DFT results

Bi3CuCa5 [No. 193] / r²SCAN+rVV10 / ΔHf: -0.86 eV per atom
NdLi5B16O28 [No. 1] / r2SCAN meta-GGA / average volume per atom: 9.7 A^3/atom
TiZrS6 [No. 6], atomically thin sheet, layer count 2 / DFT-LDA (remark: doubtful) / CBM depth below vacuum: 5.66 eV
AgZr2 [No. 139] / AM05 / average volume per atom: 20.6 A^3/atom [experiment: volume 21.08 Å³/atom (diffraction)]